Computed values

compound; space group; method; result; lab value
TaW2CN2; P-6m2; DFT (PBEsol); intrinsic resistivity at 300 K 15 μΩ-cm; -
CdTe; -; PET-MAD-S 1.6 (machine-learned potential); average volume per atom 35 Å³/atom; volume = 34.01 Å³/atom (diffraction)